First-principles data

1. Th2Ni2SnBi intermetallic (P-4m2, #115): r²SCAN enthalpy of formation -0.65 eV/atom
2. zincblende HgSe: PBE0 calculated VBM–CBM gap 0.00 eV; vs observed: band gap 0.0 eV (zero-gap material)
3. AgSbF9 (P1, #1): r²SCAN+rVV10 calculated Eg (direct) 1.11 eV
4. HgGaSe (mercury gallium selenide) (P3m1, #156): r²SCAN mass density 6.83 g cm⁻³, atomisation energy per atom 2.37 eV/atom
5. CsHgScSe3 (Cmcm): r²SCAN+rVV10 (remark: without LO-TO splitting) highest optical phonon frequency at Γ 245 1/cm
6. BOF (Pnma, #62): HSE06 calculated VBM–CBM gap 8.88 eV
7. AlCrO7As (P1, #1): r²SCAN+U mass density 3.66 g cm⁻³, decomposition energy ΔEd (compound minus competing phases) 45 meV atom⁻¹
8. HoNb21O54 (holmium niobium oxide) (P2, #3): r²SCAN (remark: 4f moments left out) net spin moment 0.00 μB per atom
9. Cs2YMnC6N6 (Fm-3m, #225): r²SCAN mass density 2.99 g cm⁻³, decomposition energy ΔEd (compound minus competing phases) 50 meV atom⁻¹, atomisation energy per atom 5.72 eV/atom
10. alpha-PbCsI3: r²SCAN+rVV10 enthalpy of formation -1.14 eV/atom; vs observed: PbCsI3 (Pnma): formation enthalpy -538.9 kJ/mol (solution calorimetry in DMSO)
11. Bi2Ge3O9 (P6_3/m, #176): r²SCAN static dielectric constant 10.8; vs observed: static permittivity 9.7 (polycrystal, microwave dielectric measurement)
12. RuO2 (P42/mnm), +3% biaxial strain in the (001) plane: GGA-PBEsol cell length a 4.600 Å, unit-cell edge length c 3.016 Å, mass density 6.925 g cm⁻³, mean nearest-neighbour (NN) spacing 1.969 Å, shortest bond length from O to its first coordination sphere 1.969 Å, d_max from O to its first coordination shell 1.981 Å; vs observed: unstrained RuO2 (P42/mnm): a = 4.5, c = 3.107 Å; unstrained RuO2 (rutile, P42/mnm): density 6.97 g/cm³
13. Y2Co3Al9 (Cmcm): r²SCAN mass density 4.58 g cm⁻³, decomposition energy ΔEd (compound minus competing phases) -5 meV atom⁻¹, atomisation energy per atom 4.45 eV/atom, electronic DOS g(EF) 0.41 per eV per atom
14. CdMgPN3 (P2_1, #4): HSEsol atomic volume 11.5 Å3/atom
15. AlB2-type TaB2 (P6/mmm), -3% biaxial strain in the (11-20) plane: GGA-PBE DOS near EF (about ±0.2 eV) 0.312 states/eV per atom, mean Fermi speed 9.029 10⁵ m/s, E_strain 34.18 meV atom⁻¹, average of the two in-plane principal stresses (tension taken as positive) -21.25 GPa
16. Sc2ZrAs (scandium zirconium arsenide) (I-4, #82): r²SCAN spin polarization P of the electric current (P < 0 for minority spin) -15 %, lowest plasma frequency ωp along any direction 1.11 eV, ħω_p (largest principal component) 2.11 eV, ρλ figure of merit 34.0 10⁻¹⁶ Ω m², product of bulk resistivity and mean free path along the most favourable axis 18.9 10⁻¹⁶ Ω m², ρ0λ along the worst transport axis 56.9 10⁻¹⁶ Ω m²
17. Cs2CdPbBr6 (cesium cadmium lead bromide) (Fm-3m, #225): GGA-PBEsol directionally averaged hole effective mass (harmonic mean) 0.505 m_e
18. PbTe2F10 (P-4m2, #115): r²SCAN+rVV10 net spin moment 0.00 μB per atom
19. RbOH (Cmc2_1, #36): GGA-PBEsol isochoric thermal pressure coefficient γV at room temperature calculated with PBEsol 3.63 MPa/K, adiabatic dT/dP at room temperature (DFT-PBEsol) 21.9 K/GPa
20. Mg3(BO3)2 (R-3c): r²SCAN mass density 3.12 g cm⁻³, decomposition energy ΔEd (compound minus competing phases) 172 meV atom⁻¹, atomisation energy per atom 5.85 eV/atom; vs observed: Mg3(BO3)2 (kotoite, Pnnm): density 3.1 g/cm³ (natural mineral)
21. SrB2O4 (Pbcn, #60), compare: structure: RPBE against the same structure E − E_ref (RPBE, ref: lower-energy structure in the trial report) -56 meV atom⁻¹
22. NiFeO5As (C2/c, #15): r²SCAN+U maximum altermagnetic spin splitting 0.45 eV, average AM spin splitting 0.101 eV, energy gain of the most stable altermagnetic configuration over the lowest non-altermagnetic one 11.7 meV per magnetic atom
23. Si with 5% Ge, doped with 10^18.5 cm⁻³ Ga, grown at 700 °C: VASP (PBEsol) (remark: in holes, at the solubility limit) log10 of the doping limit per cubic centimeter 19.52
24. FeTi2O5 (iron titanium oxide) (Cmcm, #63): GGA-PBE atomic volume 11.7 Å3/atom; vs observed: volume 11.62 Å³/atom (diffraction)